Simulation summary

Compound; Space group; System; Method; Remark; Result; measured
lanthanum tungsten nitride (LaWN3); #160; -; r2SCAN meta-GGA; -; volume 13.0 Å³/atom; -
fluorite cadmium difluoride; -; +0.8% biaxial strain in the (001) plane; DFT-LDA; doubtful; hole mass (harmonic mean over directions) 2.717 m_e; -
Al1 Nb6 Te1; #210; -; isotropic Eliashberg theory in r2SCAN; -; superconducting temperature by isotropic Eliashberg theory 11.8 K; -
yttrium oxide bromide (YOBr); #129; -; r2SCAN+D4; -; electron effective mass 0.70 m_e; -
Al1 In2 N2 P1; #119; -; revTPSS; -; density of states within about 0.2 eV of the Fermi level 0.079 states/eV per atom; -
Bi1 I6 Li2 Y1; #11; -; HSE06 hybrid DFT; -; theoretical band gap 1.68 eV; -
CuI; P63/mmc; -; r2SCAN meta-GGA; -; electron effective mass 0.29 m_e; CuI (F-43m): electron mass = 0.33 m_e
As1 Na1 Te2; #5; -; GW (G0W0@r2SCAN); -; theoretical band gap 1.15 eV; -
BaMg2V2O8; R-3; -; r2SCAN+rVV10; -; theoretical band gap 4.07 eV; -
Li1 O6 Ti2 V2; #148; -; r2SCAN meta-GGA; -; "density 4.65 g/cm³; energy above competing phases 53 meV/atom; cohesive energy 6.17 eV/atom"; -
bcc elemental lithium; -; -; DFT (PBEsol); -; bulk modulus 14 GPa; bulk modulus = 11.6 GPa (300 K)
GdCl3; P63/m; -; r2SCAN meta-GGA; -; volume 24.6 Å³/atom; volume = 24.09 Å³/atom (diffraction)
Lu1 Mg2 O6 Ta1; #8; -; HSE06 hybrid DFT; -; "theoretical least direct gap 4.06 eV; density 6.76 g/cm³; energy above competing phases 167 meV/atom"; -
double perovskite LiBa2ReO6; -; -; r2SCAN meta-GGA; -; formation energy -2.59 eV/atom; -
cubic CsFeO2; -; -; G0W0@HSE06; -; "least direct gap within one spin by G0W0 from HSE06 6.01 eV; splitting of the conduction edge between the spins by G0W0 from HSE06 0.00 eV; band gap by G0W0 from HSE06 5.66 eV; splitting of the valence edge between the spins by G0W0 from HSE06 0.00 eV"; -
C2 Hf1 Si1; #160; -1% uniaxial strain along [0001]; DFT (PBEsol); doubtful; electron effective mass 0.46 m_e; -
Ca1 Sb2 Zn2; #164; at 1 GPa; SevenNet-0 (machine-learned potential); -; volume 25.7 Å³/atom; Ca1 Sb2 Zn2 (P-3m1) at ambient pressure: volume = 25.50 Å³/atom (diffraction)
Al1 C1 Mo1 Nb1; #187; -; DFT (PBEsol); -; "lowest optical phonon at the zone centre (negative if imaginary) 81.57 cm⁻¹; resistivity from phonons at 300 K (in the basal plane) 15.34 μΩ cm; resistivity from phonons at 300 K (along c) 62.21 μΩ cm; electron-phonon coupling constant λ 0.353; electrons' mean free path at 300 K 7.636 nm"; -
F3 Li1 Pb1; #221; -; r2SCAN+D3(BJ); doubtful: it includes the strain energy of another functional's geometry; formation energy -2.78 eV/atom; -
Li1 O5 V2; #8; -; r2SCAN+U; -; "density 3.51 g/cm³; energy above competing phases 34 meV/atom"; -
NiAs-type CoSb; P63/mmc; -; DFT (PBEsol); -; theoretical band gap 0.00 eV; -
delta-titanium(II) hydride; #225; -; DFT (PBEsol); doubtful: the cell is unstable against strain in DFT; "elastic constant C11 127.9 GPa; elastic constant C12 163.8 GPa; elastic constant C44 -14.11 GPa"; -
F6 Mn2 Ni1; #162; -; DFT (PBE); -; magnetic moment 0.89 μB/atom; -
Mn1 Th1; #11; -; r2SCAN meta-GGA; -; formation energy 0.09 eV/atom; -
Al2AsSb; P2; Si substituting for Al (site 2 of 2), 1 in 12; DFT (PBEsol); -; "lattice constant a 5.960 Å; lattice constant b 5.944 Å; lattice constant c 9.232 Å; mean distance from the doped site to its 4 nearest neighbours 2.540 Å; change in volume per atom -0.452 %"; -
Ba2 Ga1 O5 Sc1; #63; -; r2SCAN meta-GGA; -; volume 15.3 Å³/atom; -
Ba1 Ga1 Ge1 H1; #156; -; r2SCAN+rVV10 with independent particles and HSE06's gap, where absorption reaches 1 per μm; -; photon energy at which absorption reaches 1 per μm 0.99 eV; -
KFeN; P4/nmm; -; r2SCAN+rVV10; the magnetic order is undecided; "largest atomic moment 2.23 μB; magnetisation 0.00 T; size of the spin polarisation at Fermi level 0.0 %; lead of parallel spins over the best other order -1 meV per magnetic atom"; -
cadmium pyrovanadate (Cd2V2O7); #12; -; r2SCAN meta-GGA; without LO-TO splitting; highest zone-center phonon 930 cm-1; -
Hf2 La1 O6 Rb1; #65; no spin; r2SCAN+rVV10; -; volume 14.0 Å³/atom; -
hexagonal tungsten monocarbide; -; -; r2SCAN meta-GGA; -; resistivity times mean free path, ρλ (along c) 31.91 10⁻¹⁶ Ω m²; -
antifluorite disodium selenide; -; -; DFT (PBEsol); -; "shear modulus (Hill average) 15.22 GPa; Young's modulus (Hill average) 38.00 GPa; elastic constant C11 45.73 GPa; elastic constant C12 14.81 GPa; elastic constant C44 15.07 GPa"; -